r2SCAN meta-GGA predicts that orthorhombic HfNiSi$_3$ (Cmmm, No. 65) has an E$_{form}$ of -0.54 eV/atom. r2SCAN meta-GGA gives monoclinic Pd$_3$Au$_2$Ga$_2$ (C2/m, No. 12) an E$_{form}$ of -0.39 eV/atom. r2SCAN meta-GGA predicts that orthorhombic ordered Ba$_{0.25}$Sr$_{0.75}$O (Cmmm, No. 65) has an E$_{form}$ of -2.90 eV/atom. r2SCAN+rVV10 gives CsIn4Cl5 (C2/m) an E$_{form}$ of -1.19 eV/atom. r2SCAN meta-GGA predicts that LiCr4GaC2 (Pmma) has an E$_{form}$ of 0.01 eV/atom. SevenNet-l3i5+D3(BJ) (machine-learned potential) predicts that orthorhombic CaSnBi$_2$O$_8$ (Cmmm, No. 65) has an E$_{form}$ of -1.47 eV/atom. r2SCAN+rVV10 predicts that monoclinic Pb$_{23}$TiSn$_8$Te$_{32}$ (Cm, No. 8) has an E$_{form}$ of -0.43 eV/atom. SCAN+rVV10 gives rhombohedral Ga$_5$Al$_3$N$_4$P$_4$ (R3m, No. 160) (remark: doubtful: it includes the strain energy of another functional's geometry) an E$_{form}$ of -0.47 eV/atom. r2SCAN meta-GGA gives rhombohedral Ag$_2$F (R$\bar{3}$m, No. 166) an E$_{form}$ of -0.85 eV/atom. Experimentally, Ag2F (P-3m1) has a formation enthalpy of -50.3 kcal/mol. r2SCAN+rVV10 gives monoclinic LiCdInBr$_4$ (P2$_1$/m, No. 11) an E$_{form}$ of -1.08 eV/atom. r2SCAN+U gives monoclinic CuCrO$_2$ (C2/m, No. 12) an E$_{form}$ of -1.75 eV/atom. As measured, CuCrO2 (delafossite 3R, R-3m) has a formation enthalpy of -670.8 kJ/mol, or -1.738 eV/atom (powder, 298 K, third-law analysis of literature emf data with measured heat capacity). r2SCAN+rVV10 gives monoclinic Ba$_8$IrZn$_2$ (C2/m, No. 12) an E$_{form}$ of -0.10 eV/atom. r2SCAN+rVV10 gives orthorhombic Nb$_2$WReSe$_8$ (Pmm2, No. 25) an E$_{form}$ of -0.70 eV/atom. r2SCAN meta-GGA predicts that Ba3CuZn3 (C2/m) has an E$_{form}$ of -0.13 eV/atom. MACE-MPA-0 (machine-learned potential) gives tetragonal Mn$_2$PbAl (P4/mmm, No. 123) (remark: doubtful: it relaxed to a cell whose proportions differ from the given one's by over 8%) an E$_{form}$ of 0.19 eV/atom. r2SCAN meta-GGA gives cubic SrScIr$_4$ (F$\bar{4}$3m, No. 216) an E$_{form}$ of -0.51 eV/atom. r2SCAN meta-GGA gives monoclinic Ba$_2$YNpO$_6$ (C2/m, No. 12) an E$_{form}$ of -3.46 eV/atom. r2SCAN meta-GGA gives Th3Cu4P4O2 (I4/mmm) an E$_{form}$ of -1.63 eV/atom. r2SCAN+D4 predicts that orthorhombic HgO has an E$_{form}$ of -0.43 eV/atom. As measured, HgO (Pnma) has a formation enthalpy of -21.62 kcal/mol (yellow form). r2SCAN meta-GGA gives orthorhombic Ti$_6$WCo$_5$ (Cmmm, No. 65) an E$_{form}$ of -0.32 eV/atom. r2SCAN meta-GGA gives tetragonal Li$_6$Po$_2$Se (I4/mmm, No. 139) an E$_{form}$ of -1.12 eV/atom. r2SCAN meta-GGA gives Y6Ir2In (Immm) an E$_{form}$ of -0.68 eV/atom. DFT (PBEsol) predicts that rhombohedral CaTiO$_3$ (R$\bar{3}$, No. 148) has an E$_{form}$ of -3.21 eV/atom. As measured, CaTiO3 (Pnma) has a formation enthalpy of -1660.6 kJ/mol, or -3.4422 eV/atom (298 K). r2SCAN meta-GGA predicts that Zr3Pd4Si4 (Immm) has an E$_{form}$ of -0.94 eV/atom. r2SCAN meta-GGA gives orthorhombic GdLuScH$_3$O$_3$ (Imm2, No. 44) an E$_{form}$ of -2.39 eV/atom. DFT (PBEsol) gives tetragonal WCrS$_6$ (P4/nmm, No. 129) an E$_{form}$ of 0.06 eV/atom. r2SCAN meta-GGA gives tetragonal HgCd(SeCN)$_4$ (I$\bar{4}$, No. 82) an E$_{form}$ of 0.24 eV/atom. MACE-MPA-0 (machine-learned potential) gives orthorhombic CsSnI$_3$ (Cmcm, No. 63) an E$_{form}$ of -1.10 eV/atom. DFT (PBEsol) predicts that tetragonal YRu$_2$Ga$_2$C (P4/mmm, No. 123) has an E$_{form}$ of -0.44 eV/atom. r2SCAN meta-GGA predicts that NdAlGe (I41md) has an E$_{form}$ of -0.78 eV/atom. r2SCAN+rVV10 predicts that rhombohedral Ca$_2$PI (R$\bar{3}$m, No. 166) has an E$_{form}$ of -1.65 eV/atom. r2SCAN meta-GGA predicts that Al4PAs3 (P-4m2) has an E$_{form}$ of -0.66 eV/atom.